ThSiSe (I4/mmm) by r2SCAN (remark: metallic, and in good metals electrons carry most of the heat) -> B/G 1.62, longitudinal wave velocity 4.69 km s⁻¹, shear wave velocity 2.73 km s⁻¹, average sound velocity 3.03 km s⁻¹, θD 314 K, κph,min 0.68 W m⁻¹ K⁻¹
Dy1 Rb1 S2 (R-3m), missing dysprosium atom (v_{Dy}), at the chemical potential limit most favorable to the defect by r2SCAN+rVV10 with HSE06 band edges (remark: further charges may be stable) -> E_form (EF at midgap) 2.81 eV
a-ZrO2–ScTi interface by r2SCAN with HSE06 band edges (remark: a learned potential made the glass; doubtful) -> hole injection barrier 4.253 eV
LaPtGa3 (I4mm) by PET-OMAD-S (machine-learned potential) -> cell volume per atom 20 Å³/atom
Al2 Pt1 Sr1 (R3m) by BEEF-vdW -> cell volume per atom 24 Å³/atom
Co1 O6 Sr3 Y1 (R-3c), T = 600 K by r2SCAN+U -> phonon frequency below which 50% of the heat is carried 75 1/cm, phonon frequency below which 90% of the heat is carried 221 1/cm
Eu1 O3 Ti1 (Pm-3m) by LAK (remark: in its own antiferromagnetic order) -> magnetic moment per atom 0.0 μ_B/atom [experiment: Eu1 O3 Ti1 (perovskite, slightly tetragonal at low temperature, I4/mcm): saturation moment per atom = 1.346 μB (powder, SQUID magnetometry)]
Co2 Pt1 S3 (P4_2/mmc) by r2SCAN+rVV10 -> cell volume per atom 18 Å³/atom
Hg1 Mg1 O2 (P6_3/mmc) by r2SCAN -> electron band mass 0.47 mₑ
Bi2NiMnO6 (P21/c) by r2SCAN+U -> cell volume per atom 12 Å³/atom
Ac1 Ba2 Mo1 O6 (P2_1/c) by r2SCAN+U -> effective density of states in the valence band at room temperature 2.2e+20 per cm³, valence-band separation Ev1 − Ev2 within the VBM spin channel 0.00 eV, magnitude of the VBM offset between spin channels 1.65 eV
Ca2 Mo1 O6 Ta1 (P2_1/c) by r2SCAN+U, with HSE06's ε∞ -> static dielectric constant 19